| Formula | Symmetry | System | Method | Remark | Result | measured |
|---|---|---|---|---|---|---|
| SrGeP2O8 | C2/m | - | HSE06 | - | computed maximum gap around the Fermi energy 6.476 eV; computed occupied-unoccupied gap 6.476 eV | - |
| rhombohedral perovskite lanthanum gallate | - | - | r²SCAN+D3(BJ)-ATM | - | computed maximum gap around the Fermi energy 4.517 eV; computed occupied-unoccupied gap 4.517 eV | LaGaO3 (Pnma): band gap = 4.4 eV |
| NaScS2 | R-3m | Se substituting for S, 1 in 14 | HSE06 | - | computed maximum gap around the Fermi energy 2.688 eV; computed occupied-unoccupied gap 2.688 eV | - |
| chalcopyrite magnesium silicon arsenide | - | substitutional rhenium impurity at the magnesium site (ReMg), 1 in 16 | SCAN+rVV10 | - | computed maximum gap around the Fermi energy 0.389 eV; computed occupied-unoccupied gap 0.000 eV | undoped MgSiAs2 (I-42d): band gap = 1.83 eV |
| CaAl2O4 | P21/m | - | DD-RSH-CAM | - | computed maximum gap around the Fermi energy 8.979 eV; computed occupied-unoccupied gap 8.979 eV | - |
| CuZn2P2O8 | P-1 | neutral vacancy on the oxygen sublattice (VO) (site 3 of 4), 26-atom cell | r²SCAN | doubtful | computed maximum gap around the Fermi energy 2.320 eV; computed occupied-unoccupied gap 0.750 eV | - |
| ordered Mg0.25Zn0.75S | P3m1 | neutral vacancy on the zinc sublattice (VZn) (site 5 of 6), 48-atom cell | HSE06 | doubtful: the moment doesn't fit the electron count, so bands are partly filled on this k-mesh | computed maximum gap around the Fermi energy 2.816 eV; computed occupied-unoccupied gap 0.000 eV; total magnetic moment per cell 1 μ_B; largest on-site spin moment 0.390 μ_B | Mg0.25Zn0.75S (alloy, P63mc): band gap = 3.95 eV (film, 300 K, optical transmission) |
| ordered Ga3.5Al0.5N3P | Pm | neutral oxygen interstitial (O_i), 32-atom cell | HSE06 | doubtful | computed maximum gap around the Fermi energy 0.695 eV | - |
| MgZn2S3 | Cm | substitutional cadmium impurity at the zinc site (CdZn), 1 in 10 | r²SCAN | - | computed maximum gap around the Fermi energy 2.998 eV; computed occupied-unoccupied gap 2.998 eV | - |
| Rb2SnAs2 | Ibam | substitutional germanium impurity at the arsenic site (GeAs), 1 in 12 | DD-RSH-CAM | - | computed maximum gap around the Fermi energy 1.439 eV; computed occupied-unoccupied gap 1.439 eV; total magnetic moment per cell 1 μ_B; largest on-site spin moment 0.353 μ_B | - |
| ζ-vanadia | - | neutral vacancy on the oxygen sublattice (v_O) (site 7 of 8), 42-atom cell | HSE06 | doubtful: a hybrid seldom loses a moment, so this one has probably kept a false state from its start | computed maximum gap around the Fermi energy 1.272 eV; computed occupied-unoccupied gap 0.941 eV; total magnetic moment per cell 0.000 μ_B; largest on-site spin moment 0.922 μ_B | undoped V2O5 (Pmmn): band gap = 2.3 eV |
| NaTbS2 | R-3m | - | revPBE0 | doubtful | computed maximum gap around the Fermi energy 3.744 eV | - |
| cubic CaSiO3 perovskite | Pm-3m | Pd substituting for Si, 12.5% Pd | r²SCAN | - | computed maximum gap around the Fermi energy 3.455 eV; computed occupied-unoccupied gap 1.636 eV | - |
| cubic BaSnO3 | Pm-3m | - | DSH | - | computed maximum gap around the Fermi energy 3.755 eV; computed occupied-unoccupied gap 3.755 eV | band gap = 2.95 eV (cubic perovskite, single crystal, optical transmission) |
| potassium indium tungstate | P-3m1 | neutral potassium self-interstitial (K_i), 36-atom cell | r²SCAN | - | computed maximum gap around the Fermi energy 4.907 eV; computed occupied-unoccupied gap 0.000 eV | - |
| orthorhombic copper germanate | Pmma | substitutional gold impurity at the germanium site (AuGe), 1 in 6 | HSE06 | not the ground state; doubtful: the cells may be in different spin or electronic states, so their differences needn't come from the stated change | computed maximum gap around the Fermi energy 1.537 eV; computed occupied-unoccupied gap 1.348 eV; total magnetic moment per cell 3 μ_B | undoped CuGeO3 (orthorhombic chain germanate, Pmma): band gap = 3.5 eV (optical absorption) |